In$_{15}$GaSn$_{4}$ [P4/mmm, #123] | r²SCAN | colour CIELAB (L*) 95 | colour CIELAB (a*) 0.00 | colour CIELAB (b*) 0.00 | colour CIELAB (C*) 0.00
BaPd$_{12}$B$_{6}$ [R$\bar{3}$m, #166] | r²SCAN | mean Bader charge (Ba) 1.41 e | mean Bader charge (Pd) -0.16 e | mean Bader charge (B) 0.08 e
Zr$_{2}$FePdCu$_{2}$In$_{2}$ [P$\bar{4}$m2, #115] | r²SCAN | field gradient Vzz (Pd) -0.84 ×10²¹ V/m² | field gradient's asymmetry (Pd) 0.00 | quadrupole coupling size (Pd) 13.4 MHz | highest NQR line (Pd) 4.01 MHz | field gradient Vzz (In) -1.83 ×10²¹ V/m² | field gradient's asymmetry (In) 0.41
C$_{2}$H$_{3}$P [Cmc2$_{1}$, #36], pressure: 3 GPa | HSE06+BSE | binding energy of the lowest direct exciton 1.295 eV | refractive index at 589 nm with excitons 2.215
RbInS$_{2}$ [C2/c, #15] | HSE06 | lattice constant a 11.230 Å | lattice constant b 11.230 Å | lattice constant c 15.726 Å | cell angle β 100.32 degrees; vs expt.: a = 11.065, b = 11.064, c = 15.58 Å (single crystal, 153 K, single-crystal X-ray diffraction, on the paper's own axes)
LiInRh4O8 [F-43m] | r²SCAN | electron density of states mass 1.1 m_e | effective density of conduction states at 300 K 2.9e+19 per cm³ | distance to the next conduction band 0.83 eV | hole mass 3.4 m_e | hole density of states mass 9.2 m_e | effective density of valence states at 300 K 7e+20 per cm³
MnRh$_{2}$O$_{6}$ [P4$_{2}$/mnm, #136] | r²SCAN+U | electrons per atom (filled shells, Mn 3d) 4.8 | band centre from the Fermi level (filled shells, Mn 3d) -5.01 eV | electrons per atom (filled shells, Rh 4d) 6.9 | band centre from the Fermi level (filled shells, Rh 4d) -3.64 eV | electrons per atom (filled shells, O 2p) 4.8 | band centre from the Fermi level (filled shells, O 2p) -4.35 eV
Rb8Au2O3 [C2/m] | r²SCAN+rVV10 | mean Bader basin volume (Rb) 30.6 Å³ | mean Bader basin volume (Au) 54.6 Å³ | mean Bader basin volume (O) 22.0 Å³
HfTa$_{2}$NbC$_{4}$(11$\bar{2}$0) slab [R3m, #160], 6.3-Å-thick slab | HISS | density of states within about 0.2 eV of the Fermi level 0.295 states/eV per atom
Zr$_{2}$InN [P6$_{3}$/mmc, #194], biaxially strained by +2% in the (11$\bar{2}$0) plane, cell otherwise fixed | GGA-PBEsol | lowest optical phonon at the zone centre (negative if imaginary) 60.25 cm⁻¹
RbLiIn$_{2}$I$_{8}$ [P$\bar{3}$, #147] | r²SCAN+rVV10 | energy above hull 8 meV/atom | cohesive energy 2.55 eV/atom | density 4.52 g/cm³ | formation energy with spin-orbit coupling -0.922 eV/atom
K$_{2}$AgPS$_{4}$ [P$\bar{1}$, #2] | r²SCAN+rVV10 shifted to the HSE06 gap | refractive index at long wavelengths 2.08 | electronic permittivity 4.32 | refractive index at 589 nm 2.16 | birefringence at long wavelengths 0.068 | birefringence at 589 nm 0.082 | Abbe number 19